NbIr<sub>2</sub>Zn (I4/mmm)
functional: DFT (r2SCAN)
mean net atomic charge of Nb from Bader analysis: 1.59 e
mean net atomic charge of Ir from Bader analysis: -1.00 e
mean net atomic charge of Zn from Bader analysis: 0.41 e

LaOI (P4/nmm)
functional: hybrid DFT (HSE06)
computed band gap: 4.6 eV
experimental value: optical gap = 4.82 eV (powder, diffuse reflectance edge)

LiZnAlAs2 (P-4m2)
functional: DFT (r2SCAN)
V/N: 19 Å3/atom

ZrTiAl<sub>2</sub> (P4/mmm)
functional: DFT (r2SCAN)
spin polarization at the Fermi level: -13 %

CrZr3S8 (R-3m)
functional: r2SCAN+rVV10
formation energy per atom: -1.5 eV/atom

Hf<sub>4</sub>GeC<sub>2</sub>S (P-6m2)
functional: DFT (r2SCAN)
computed band gap: 0.0 eV

Co<sub>5</sub>MnO<sub>12</sub> (C2/m)
functional: r2SCAN+U+rVV10
C<sub>44</sub>: 11.5 GPa
C<sub>55</sub>: 13.0 GPa
C<sub>66</sub>: 127 GPa
C<sub>15</sub>: -4.8 GPa
C<sub>25</sub>: 4.7 GPa
C<sub>35</sub>: -0.1 GPa

Ge<sub>7</sub>C (Cm)
functional: GFN1-xTB (tight binding)
wavenumber of the lowest-lying optical phonon at the Brillouin zone centre (negative if imaginary): -114.1 1/cm